Simulation summary

## CsRbTeF6 in P3, (0001)-plane biaxial strain: +0.5%
vdW-DF3-opt1 results
E_strain: 0.057 meV per atom
avg. in-plane stress (+ = tension): 0.070 GPa

## TlBiTe2 in R3m
HISS results
frequency of the lowest Γ-point optical mode (negative values denote imaginary frequencies): 37.53 cm⁻¹

## C8H8EuNO9 in P-1
r2SCAN+rVV10 shifted to the HSE06 gap results
refractive index n at 23° from [100] (λ = 589 nm): 1.59
real part of the refractive index at 589 nm with the electric field 25° off the b axis: 1.79
n (λ = 589 nm, E at 17° to c): 1.94

## GdTaO4 in P2/c
HSE results
atomic volume: 12.7 A^3/atom
experimental value: volume = 12.61 Å³/atom (diffraction)

## WCrNiIr in Pmmm
r²SCAN results
principal EFG component Vzz at the Ni site: -1.40 ×10²¹ V/m²
nickel electric field gradient (EFG) asymmetry parameter: 0.67
magnitude of CQ(Ni): 5.47 MHz
highest pure quadrupole resonance frequency of nickel: 2.93 MHz

## Li5NbO5 in C2/c, at 300 K
r²SCAN results
lattice contribution to the thermal conductivity: 3.7 W m-1 K-1
κL (isotopically pure): 3.7 W m-1 K-1
phonon thermal conductivity for a grain size of 100 nm: 3.0 W m-1 K-1
lattice thermal diffusivity: 1.3 mm²/s
CV: 2.96 MJ/(m³ K)
anharmonic linewidth/frequency (heat-capacity-weighted, %): 4.5

## ZrPd6Pt2 in P42/mnm
r²SCAN results
principal EFG component Vzz at the Zr site: 3.15 ×10²¹ V/m²
zirconium electric field gradient (EFG) asymmetry parameter: 0.18
magnitude of CQ(Zr): 13.4 MHz
highest pure quadrupole resonance frequency of zirconium: 4.00 MHz

## HfAuGa2 in P4/mmm
r²SCAN results
density of states at the Fermi level: 0.32 per eV per atom

## rutile SnO2 in P42/mnm, As on Sn's site, in the growth that favours it most
r2SCAN with HSE06 band edges results
formation energy E_f of the defect with charge +1 for a Fermi level at the top of the valence band: -1.77 eV
formation energy E_f of the defect with charge 0 for a Fermi level at the top of the valence band: 1.05 eV

## MgNiCu2 in I4/mmm
r²SCAN results
heat of formation: -0.01 eV per atom

## TlAlSe2 in I4/mcm
HSE06 with spin–orbit coupling results
undoped Seebeck coefficient at 600 K in the density-of-states scattering model: -602 μV K⁻¹
undoped Seebeck coefficient at 900 K in the density-of-states scattering model: -414 μV K⁻¹

## HfZrAlSi in Amm2, (110)-oriented surface
GGA-PBEsol results
vacuum work function: 4.33 eV

## Na2Zr4(AsO4)3(PO4)3 in R32
r²SCAN results
calculated minimum direct band gap: 4.74 eV

## TiRhIrGa in F-43m
r²SCAN results
mean Bader charge on titanium atoms: 1.56 e
mean Bader charge on rhodium atoms: -0.74 e
mean Bader charge on iridium atoms: -1.38 e
mean Bader charge on gallium atoms: 0.55 e

## BaCa2Mg in P4mm
r²SCAN results
bare conduction-electron plasma energy Ep: 2.63 eV
minimum principal-axis bare plasma energy ħω_p,min: 2.18 eV
lowest volume plasmon energy Ep: 8.29 eV
plasmonic quality factor −ε1/ε2 at 633 nm: 1.1
fraction of incident sunlight absorbed by an opaque specimen: 32 %
T_lum (film thickness 10 nm): 55 %

## TaMoC2 in P-6m2
PBEsol+DMFT results
calculated band gap: 0.00 eV

## PbEuTeO6 in P312
HSE results
calculated band gap: 0.00 eV

## RbCuBr2F in P2_1/m
HSE results
calculated minimum direct band gap: 2.27 eV

## Ti2GeWN6 in P2_1/c
r²SCAN results
volumetric mass density: 6.84 g cm⁻³
cohesion energy: 5.86 eV per atom
N(EF): 0.09 per eV per atom

## NbMoWReSe8 in Pmm2, -0.75% biaxial strain in the (010) plane
HSE12 results
calculated band gap: 0.00 eV

## BaMg4Si3 in P4/mmm
r²SCAN results
intensity reflection coefficient at 450 nm: 52 %
intensity reflection coefficient at 550 nm: 50 %
intensity reflection coefficient at 633 nm: 48 %
intensity reflection coefficient at 650 nm: 48 %

## WN2 in Fd-3m, Ta on W's site, in equilibrium with the phases into which the crystal would decompose
r2SCAN with HSE06 band edges results
formation energy E_f of the defect with charge +1 for a Fermi level at the top of the valence band: 2.29 eV

## Ag2Al2TeSe3 in Fmm2
GGA-PBEsol results
Hill shear modulus: 17.07 GPa
E_VRH: 46.59 GPa
highest zone-center phonon frequency of the computed cell: 374.3 cm⁻¹
mixing enthalpy with respect to P-4m2 AgAlSe2 and P-4m2 AgAlTe2: 8.249 meV per atom
Voigt-Reuss-Hill Poisson ratio ν_VRH: 0.365
polycrystalline longitudinal elastic wave velocity vl: 3.933 km s⁻¹

## Hg3Tl2S2 in Cmmm
r2SCAN+rVV10 shifted to the HSE06 gap results
n∞: 3.17
clamped-ion dielectric permittivity ε(∞): 10.1
n(589 nm): 4.37
zero-frequency electronic birefringence Δn(0): 0.571
Δn(589 nm): 1.409
lowest photon energy with direct absorption coefficient α_dir ≥ 1 μm⁻¹: 1.72 eV